Computed values

Calculations on WMnCo2 (F-43m) with DFT-r2SCAN yield a max. atomic moment of 2.88 Bohr magnetons, a net magnetization of 1.43 T, an abs(P(EF)) of 30 % and a magnetic energy difference ΔE = E_other − EFM (lowest-energy other order) of 79 meV per magnetic atom. Calculations on GdNi2O4 (C2/c) with r²SCAN+U yield a C11 of 204 GPa, a C12 of 109 GPa, a C13 of 124 GPa, a C22 of 391 GPa, a C23 of 139 GPa and a C33 of 224 GPa. With DFT-r2SCAN, we obtain for LaRuAsO (P4/nmm) an ab-plane electron-phonon resistivity at 300 K of 19.32 uOhm cm, a ρph(300 K) along c of 3284 uOhm cm, a λ of 0.179 and a 300 K electron mean free path of 13.99 nm. With r²SCAN+rVV10, we obtain for Sb2Po2S (R-3m) a principal EFG component Vzz at the Sb site of -1.38 ×10²¹ V/m², an asymmetry parameter of the electric field gradient at Sb of 0.00, a magnitude of the Sb quadrupole coupling constant of 18.2 MHz, a highest nuclear quadrupole resonance frequency of antimony of 5.45 MHz, a principal EFG component Vzz at the Po site of 7.33 ×10²¹ V/m² and an asymmetry parameter of the electric field gradient at Po of 0.00. Calculations on CaYAlO4 (I4mm) with a fit to the RPA's screening (on r²SCAN's bands) yield a range-separation parameter μ of 1.48 Å⁻¹. Calculations on Rb2CuV2O4(PO4)2 (P21/c) (at 300 K) with DFT-r2SCAN yield a κph of 0.91 W/m·K, a lattice contribution to thermal conductivity in the isotopically pure limit of 0.91 W/m·K, a κ_lat (grain size 100 nm) of 0.85 W/m·K, a thermal diffusivity due to phonons of 0.44 mm²/s and a CV per unit volume of 2.04 MJ/(m³ K). With rev-vdW-DF2, we obtain for rock-salt SnTe (Fm-3m) a formation enthalpy of -0.31 eV per atom. In the lab, it shows a formation enthalpy of -61.3 kJ/mol (298 K). Calculations on SiB0.355C0.161N0.097 glass (density 2.080 g/cm³) with r²SCAN+rVV10 (remark: a learned potential made the glass) yield a scalar pressure P of -4.3 GPa. Calculations on C10H4Cl2N4Se4 (P21/c) (on the lattice of C10H4Cl2N4S4) with DFT (LDA) yield a hole effective mass (harmonic mean over directions) of 1.951 mₑ. With DFT-HSE06, we obtain for C14H10O2N2Br2 (P-1) a theoretical smallest valence-to-conduction band separation at the same k-point of 2.79 eV and a bandgap calculated with spin–orbit coupling (SOC) of 2.55 eV. With r²SCAN+U, we obtain for FeTi5(PO4)6 (P1) a bulk/shear modulus ratio of 3.73, a speed of longitudinal sound waves of 7.41 km s⁻¹, a transverse sound velocity of 3.29 km s⁻¹, a Debye sound velocity vD of 3.71 km s⁻¹, a ΘD of 479 K and a theoretical minimum κL of 1.5 W/m·K. With r²SCAN+rVV10, we obtain for Mg3Si2Te6 (P-31c) a density of 4.70 g/cc, an energy above the convex hull of competing phases of -12 meV/atom and an E_coh of 3.35 eV per atom. With PET-OMat-S+D3(BJ) (machine-learned potential), we obtain for a two-dimensional crystal of CaMgSbI (two layers, turned 180°, I over I) an interlayer binding energy of the bilayer of 0.129 J m⁻². With DFT-r2SCAN, we obtain for La8RuIr2Pd (P2/m) a n(Ir 5d) per atom summed over filled states of 8.0, an occupied Ir 5d band centre relative to EF of -3.01 eV, a n(Pd 4d) per atom summed over filled states of 9.2 and an occupied Pd 4d band centre relative to EF of -3.87 eV. Calculations on W3Ru3Cd (P4/nmm) with DFT-r2SCAN yield a formation enthalpy of 0.18 eV per atom. With r²SCAN+rVV10, we obtain for TmTe3 (Cmcm) a bulk elastic modulus of 47 GPa. With DFT-r2SCAN, we obtain for YbGa (Pm-3m) a C11 of 74.4 GPa, a C12 of 44.8 GPa and a C44 of 53.8 GPa. With DFT-PBEsol, we obtain for LuIn2Ga2N5 (Imm2) a polycrystalline shear wave velocity of 2.742 km s⁻¹ and a Debye temperature derived from elastic moduli of 381.0 K. With r²SCAN+rVV10, we obtain for C20H13F3N2O2 (P-1) a formation enthalpy of -0.18 eV per atom. With DFT-r2SCAN, we obtain for RhSi on Si(001), with segregated Li an interface energy of 1.06 J m⁻². With PET-OMat-S (machine-learned potential), we obtain for La2PdPtGe2N2 (P-4m2) (+1.6% uniaxial strain along [110]) a strain energy of 1.467 meV/atom and a uniaxial stress (tension positive) of 1.493 GPa. Calculations on Fe3Co2Ir3 (Pmmm) with DFT-r2SCAN yield a plasma energy ħω_p of 4.94 eV, a vF,rms of 4.63 ×10⁵ m/s, a ρ0 × λ of 10.8 ×10⁻¹⁶ Ω m², a minimum plasma frequency of 4.61 eV, a highest plasma frequency ωp in any direction of 5.27 eV and a resistivity scaling figure of merit ρλ for the best axis of 9.42 ×10⁻¹⁶ Ω m². Calculations on Ba3(P2S6)S (P63) with r²SCAN+rVV10 yield a density of 3.23 g/cc, an energy above the convex hull of competing phases of 193 meV/atom and an E_coh of 4.33 eV per atom. Calculations on RbAgMnCl5 (C2/c) with r²SCAN+U+rVV10 yield a hull distance of 77 meV/atom and a density of 3.19 g/cc. With r²SCAN with HSE06 band edges, we obtain for F on O's site in wurtzite BeO (P63mc) (in the growth that favours it most) (remark: further charges may be stable) a ΔEf(q = +1) with the Fermi energy at the VBM of -4.09 eV, a ΔEf(q = 0) with the Fermi energy at the VBM of 4.29 eV and a ΔEf(q = -1) with the Fermi energy at the VBM of 11.85 eV. With EAM (force field), we obtain for Ta2CuAl3 (R-3m) (remark: doubtful: it relaxed to a cell whose proportions differ from the given one's by over 8%) a lowest zone-centre optic mode frequency (negative when imaginary) of -45.78 cm⁻¹. Calculations on Ce3BiO4Cl4 (Pmm2) with r²SCAN+U yield a principal EFG component Vzz at the Bi site of -16.6 ×10²¹ V/m², an asymmetry parameter of the electric field gradient at Bi of 0.73, a magnitude of the Bi quadrupole coupling constant of 169 MHz and a highest nuclear quadrupole resonance frequency of bismuth of 26.9 MHz. With DFT-r2SCAN, we obtain for VO(SeO4) (C2/c) an average Bader volume of V of 7.0 Å3, an average Bader volume of Se of 8.0 Å3 and an average Bader volume of O of 14.4 Å3. With r²SCAN+rVV10, we obtain for an InS(0001) slab (P63/mmc) a surface ionization potential of 6.37 eV. With DFT-HSE06, we obtain for clinopyroxene CaZnGe2O6 a V/N of 12.1 Å^3/atom. Measurements on it find a volume of 12.01 Å³/atom (298 K, diffraction). With DFT-r2SCAN, we obtain for Ag6SnBi (P-6m2) an Ag-4d N(EF) per eV per Ag atom of 0.048, a Sn-5s N(EF) per eV per Sn atom of 0.069, a Sn-5p N(EF) per eV per Sn atom of 0.60, a Bi-6s N(EF) per eV per Bi atom of 0.038 and a Bi-6p N(EF) per eV per Bi atom of 0.64. With r²SCAN+rVV10, we obtain for C24H24FeN6O2S2 (P-1) a principal EFG component Vzz at the Fe site of 16.0 ×10²¹ V/m², an asymmetry parameter of the electric field gradient at Fe of 0.47, a principal EFG component Vzz at the O site of -15.5 ×10²¹ V/m², an asymmetry parameter of the electric field gradient at O of 0.92, a magnitude of the O quadrupole coupling constant of 9.59 MHz and a highest nuclear quadrupole resonance frequency of oxygen of 2.57 MHz.